Calculated properties

WIr2 (Cm); DFT (LDA); ρ: 22.12 g/cm3; N(EF): 0.55 per eV per atom
Ir3 Se8 (No. 148), (02-21) surface plane; RPBE; RPBE ΔE_ads(*H): -0.68 eV; RPBE ΔE_ads(*S): -0.78 eV; ΔE_H* − ΔE_S* (RPBE): 0.10 eV
elpasolite Cs2KScCl6; hybrid DFT (HSE06); calculated minimum vertical gap between the valence and conduction bands: 5.70 eV
S1 Se2 Zn3 (No. 156); DFT (PBE) (remark: doubtful); average high-frequency dielectric constant: 6.887; polarization-averaged long-wavelength refractive index: 2.624
Cu1 La1 Zn4 (No. 187); DFT (r2SCAN); phonon-limited resistivity along the most conductive direction at 300 K: 18.43 micro-ohm cm; ratio of the largest to the smallest principal resistivity: 1.45; r2SCAN electron-phonon resistivity at 77 K in the Ziman approximation: 4.35 micro-ohm cm; phonon-limited temperature coefficient of resistivity α (r2SCAN, 300 K): 0.35 % per K; τ_Drude (300 K, r2SCAN): 9.3 fs; intraband plasma energy at the r2SCAN level: 4.75 eV
C2 Ge1 Th3 (No. 194), wavelength: 633, thickness: 10; DFT (PBEsol); color coordinate b*: 6; C*: 7; solar absorptance of a flat surface: 45 %; light transmittance τv of a layer of thickness 10 nm under daylight illumination: 32 %; spectral width of the hyperbolic region: 0.00 eV; variation of reflectance R with polarisation at 633 nm: 4 points
As2 Mn3 (No. 224); DFT (r2SCAN); mean atomic volume: 20.3 Å^3/atom
Na5H5B6O14 (P-1); hybrid DFT (HSE06); calculated band-gap energy: 6.05 eV
alpha-trilithium nitride, -1% biaxial strain in the (0001) plane; DFT (PBEsol); static dielectric constant ε0: 10.8; vs experiment: unstrained Li3N (P6/mmm): static permittivity = 6 (along c, infrared reflectivity)
Zn2GeMo2O8 (P63cm); hybrid DFT (HSE06); calculated minimum vertical gap between the valence and conduction bands: 3.05 eV
Ba7 Cl3 H7 O2 (No. 160), gap: HSE06, wavelength: 589, thickness: 500; r2SCAN+rVV10; calculated EP at the smallest direct gap: 0.01 eV
SrS2 (I4/mcm), temperature: 300, carriers: holes, doping: 19; AMSET in r2SCAN; hole mobility at 300 K (AMSET): 27 cm² V⁻¹ s⁻¹; S (AMSET, p = 10¹⁹ cm⁻³, T = 300 K): 240 uV/K; AMSET power factor S²σ at optimal hole doping at 300 K: 5.9 μW/(cm K²)
As4 Bi3 O16 Y1 (No. 81); DD-r2SCANH with spin-orbit coupling; calculated band-gap energy: 4.84 eV
Ca1 N2 Ta1 (No. 166), pH: 7; a Pourbaix diagram (r2SCAN, with tabulated energies of ions and oxides); aqueous decomposition free energy ΔG_pbx at 1.23 V and pH 7: 3.57 eV atom⁻¹; dissolved plus gaseous atom fraction on an O- and H-free basis (pH = 7, E = 1.23 V): 69 %; Pilling–Bedworth ratio for the O-containing solids formed at pH 7 and 1.23 V: 1.1
rock-salt MgS (Fm-3m), at 10 GPa; DFT (PBEsol); conduction-band effective mass: 0.35 m_0
B1 Cu1 Li2 N2 (No. 139); hybrid DFT (HSE06); mean atomic volume: 10.4 Å^3/atom
Al1 Cu1 Rh1 (No. 10); DFT (r2SCAN); ρ: 8.38 g/cm3; E_coh: 5.02 eV atom⁻¹; N(EF): 0.196 per eV per atom
WC-type niobium(III) nitride (No. 187); DFT (PBEsol) (remark: doubtful); phonon-limited basal-plane resistivity at 300 K: 27.42 micro-ohm cm; c-axis electron-phonon resistivity at 300 K: 39.02 micro-ohm cm; e-ph coupling constant: 0.101; electron MFP at 300 K: 21.27 nm; vs experiment: NbN (phase not stated): resistivity = 60 μΩ cm (293 K), resistivity = 78 μΩ cm, electron–phonon coupling constant = 0.95 (femtosecond pump-probe reflectivity)
Al1 F6 Mg1 Rb1 (No. 74); hybrid DFT (HSE06); calculated minimum vertical gap between the valence and conduction bands: 9.18 eV
Zr5MnPb3 (P63/mcm); DFT (r2SCAN); maximum local moment m_max: 1.94 μB; μ0M: 0.00 T; magnitude of the spin polarization at the Fermi level: 0.0 %; energy by which FM order is favored over the best competing order: -10 meV per magnetic atom
GaSe, doped with 10^17.8 cm⁻³ Be, grown at 900 °C with anion share 1; r2SCAN (remark: in holes, at the solubility limit); log10 of the maximum achievable doping in cm⁻³: 17.31
NaBaN (P4/nmm); rev-vdW-DF2; ρ: 5.06 g/cm3; E_compound − E_competing phases: 285 meV per atom
Hf1 Mg3 Pd4 (No. 229), wavelength: 633, thickness: 10; DFT (PBEsol); minimum principal-axis plasma energy ħω_p,min: 5.59 eV; reflectance at 633 nm: 55 %; −Re(ε)/Im(ε) at a wavelength of 633 nm: 0.36; perceptual lightness L*: 78; a* value: 1; color coordinate b*: 5
CsTl2F7 (I4/mmm); hybrid DFT (HSE06); calculated minimum vertical gap between the valence and conduction bands: 3.28 eV
Mo2Te3S, sheet; DFT (PBEsol); calculated band-gap energy: 1.11 eV
Mn1 N1 Sb1 U1 (No. 129), compare: mixture; DFT (LDA); LDA equilibrium volume: 16.14 Å^3/atom; E_form calculated within the LDA: -0.657 eV atom⁻¹; maximum local magnetic moment (LDA): 2.32 μB
fluorite-type NbH2 (Fm-3m); PET-OMAD-S (machine-learned potential); mean atomic volume: 7.7 Å^3/atom; vs experiment: volume = 7.92 Å³/atom (diffraction)
rock-salt YS (Fm-3m), +1% uniaxial strain along [110]; DFT (r2SCAN); lowest zone-center optical phonon frequency (negative if imaginary): 287.5 cm-1; e-ph coupling constant: 0.757; electron MFP at 300 K: 3.945 nm
HIO3 (hydrogen iodate) (No. 19); HSE06 with spin-orbit coupling; HSE06+SOC band gap: 4.40 eV; HSE06 spin splitting at the valence band maximum: 43 meV; HSE06 spin splitting at the conduction band minimum: 373 meV; valley splitting Δv of the valence band edge at the HSE06 level: 0.000 meV; Eg^dir − Eg (HSE06+SOC): 0.17 eV
Fe1 Ir3 Mn6 (No. 109); DFT (r2SCAN); ρ: 11.73 g/cm3; E_compound − E_competing phases: 18 meV per atom; E_coh: 4.89 eV atom⁻¹; N(EF): 0.50 per eV per atom
L12 TaCo3 (Pm-3m); MACE-MPA-0 (machine-learned potential); lowest zone-center optical phonon frequency (negative if imaginary): 140.7 cm-1
NaCl-type lithium iodide, -0.75% biaxial strain in the (001) plane; DFT (PBEsol) (remark: without LO-TO splitting); highest phonon wavenumber at q = 0 (without LO–TO splitting): 176 cm-1; vs experiment: LiI (Fm-3m): highest zone-centre phonon = 144 cm⁻¹ (film, far-infrared transmission)